Simulation summary

In experiments on NaNbO3 (Pbcm), the smallest direct gap is 4.45 eV (295 K, spectroscopic ellipsometry). With r2SCANh, we obtain for antiferroelectric orthorhombic sodium niobate in No. 57 (r2SCAN-optimized structure) a calculated least direct gap of 3.70 eV.

With r²SCAN, we obtain for the Nb3P(110) surface in No. 82 a work function of 3.51 eV.

With r2SCAN+U, we obtain for F5Li2Mn in No. 15 a bulk modulus of 57 GPa.

In the lab, Mg2C3 (C2/m) shows a bulk modulus of 103 GPa (β, monoclinic). With r²SCAN, we obtain for magnesium sesquicarbide (Mg2C3) in No. 12 a highest mode slope of 6.8 cm-1/GPa, a highest mode Gruneisen parameter of 0.44, a least Gruneisen parameter of modes from 50 cm-1 of 0.17 and a bulk modulus of 113 GPa.

With r²SCAN, we obtain for Ba2NiRhSn4 in Amm2 a shear modulus of 24.9 GPa, a Young's modulus of 65.0 GPa, a Poisson ratio of 0.31, a density of 7.15 g/cm³, a hydrostatic bulk modulus of 54.6 GPa and a universal anisotropy index of 0.95.

With GGA-PBEsol, we obtain for the CoRhSnZn(110) surface in No. 216 (thickness t = 8.6 Å) a mean distance to the nearest neighbour of 2.564 Å, a distance between the film's outermost nuclei of 6.880 Å and a shortest distance between two atoms of 2.495 Å.

Calculations on CuIrNiS4 in No. 74 with r²SCAN yield a bulk modulus of 118 GPa.

With r2SCAN + spin-orbit coupling, we obtain for GeAs4Se7 in P-3m1 (remark: The undoped crystal's own electrons and holes change the coefficient by 10 μV/K or more up to 10¹⁹ per cm³ at 600 K and up to 10²⁰ at 900 K, and the second set's often at heavier doping and lower temperature too. Those values, of which some even have their sign reversed, hang on the gap, and on giving electrons and holes the same relaxation time. r2SCAN usually makes a gap too narrow. HSE06 gives these bands a gap of 0.66 eV) a undoped Seebeck coefficient (a, 300 K) of -358 μV/K, a undoped Seebeck coefficient (a, 600 K) of -154 μV/K and a undoped Seebeck coefficient (a, 900 K) of -100 μV/K.